Calculated properties

Crystal	Symmetry	System	Method	Remark	Result	measured
K2PtSb2	Cmcm, No. 63	-	DFT (r2SCAN)	-	mean atomic volume 32.7 Å³/atom	-
PbMg2I6	P-3m1	(10-12) surface	r2SCAN+rVV10	perhaps lowered by a distortion	surface energy per unit area 0.07 J/m2	-
BaSrZrTiO6	Pm	1 + 1 superlattice	DFT (PBEsol)	-	formation enthalpy -3.28 eV per atom	-
Hf3S2Se2Te2	C2/m, No. 12	sheet, 2 layers thick	r2SCAN+D3(BJ)	-	cleavage energy Ecl 0.34 J/m2	-
Si:B ([B] = 10^19.95 cm⁻³) grown at 1200 °C	-	-	HSE (25% exact exchange in Si, 33% in Ge) defect energies with mass action	-	log₁₀ of the hole density in cm⁻³ 19.95; solute supersaturation Δμ 0.146 eV	-
Ir3AgZn4	Im-3m, No. 229	-	DFT (r2SCAN)	-	shear modulus G 81.7 GPa; elastic modulus (E) 216 GPa	-
HgHfF6	I4/m	gap: own, wavelength: 589, thickness: 500	DFT (r2SCAN)	-	theoretical absorption onset offset E_onset − Eg 0.59 eV; theoretical Kane energy EP of the lowest direct interband transition 0.13 eV; spread in the absorption edge across light polarizations 0.04 eV; absorption coefficient at 589 nm 0.00 per μm; theoretical maximum solar cell efficiency for a film 500 nm thick 0.0 %; n(589 nm) 1.53	-
B19 WIr	-	-	DFT (PBEsol)	-	lattice parameter a 4.445 Å; b lattice parameter 2.759 Å; length of lattice vector c 4.810 Å; theoretical density 21.17 g cm⁻³; mean nearest-neighbor separation 2.714 Å	a = 4.452, b = 2.76, c = 4.811 Å (diffraction, on the paper's own axes)
antifluorite Li2S	-	biaxial ε∥ = -1.2%, (111) plane	DFT (PBEsol)	-	isotropic Poisson ratio (VRH) 0.195; longitudinal wave velocity of the polycrystalline aggregate 7.288 km/s; aggregate shear-wave velocity VS 4.485 km/s; elastic-constant Debye temperature TD 600.2 K	-
Co3MnO4	I4/mmm	-	r2SCAN+U	-	mean atomic volume 10.0 Å³/atom	-
Li7Ba2Zn	I4/mmm	-	DFT (r2SCAN)	-	largest site-resolved magnetic moment 0.05 μB; magnetisation μ0M 0.01 T; abs((N_↑ − N_↓)/(N_↑ + N_↓)) at EF 5 %	-
Al2Si2O7	P-1, No. 2	-	DFT (r2SCAN)	-	magnetization M 0.00 μB/atom	-
WMoSTe3	P3m1	neutral S vacancy, 24-atom cell	HSEsol	doubtful: the step to a band edge, which was taken from another method's bands, may not hold here	theoretical energy separation between the highest filled and lowest empty states 0.000 eV	-
BiPt2O4	I4_1/a, No. 88	-	DFT (r2SCAN)	-	theoretical density 12.34 g cm⁻³; signed distance to the hull of all other phases (positive above) -13 meV per atom; cohesive energy Ec 4.44 eV per atom; N(EF) 0.31 per eV per atom	-
Na2PdBr6	P-31m	-	r2SCAN+rVV10	-	theoretical density 4.27 g cm⁻³; signed distance to the hull of all other phases (positive above) 124 meV per atom; cohesive energy Ec 2.58 eV per atom	-
CaCN2	R-3m, No. 166	in the CdCN2 lattice	DFT-LDA	-	directionally averaged hole effective mass (harmonic mean) 0.698 mₑ	-
NaOH·H2O	Pna21	-	hybrid DFT (HSE06)	-	theoretical electronic band gap 5.92 eV	-
Rb2HgTe2	C2/m, No. 12	-	G0W0 from r2SCAN	-	min. Eg^dir (G0W0, r2SCAN start) 3.43 eV; lowest direct bandgap relative to the fundamental bandgap (one-shot GW from r2SCAN) 0.14 eV	-
HfBeAs	P6_3/mmc, No. 194	-	DFT (r2SCAN)	-	formation enthalpy -0.41 eV per atom	-
CuSeCN	P63mc	-	r2SCAN+rVV10	without LO-TO splitting	highest-frequency Γ mode without LO–TO splitting 2191 cm^-1	-
K2Pd3Te4	Fmmm, No. 69	-	DFT (r2SCAN)	-	mean atomic volume 30.6 Å³/atom	-
NaTi2Cl6	P-31m	-	rev-vdW-DF2	-	theoretical density 2.68 g cm⁻³; signed distance to the hull of all other phases (positive above) 25 meV per atom	-
KNaSeF6	R3, No. 146	-	DFT (r2SCAN)	-	theoretical density 2.89 g cm⁻³; cohesive energy Ec 3.41 eV per atom	-
CaSiN	P4/nmm, No. 129	-	DFT (r2SCAN)	-	magnetization M 0.00 μB/atom	-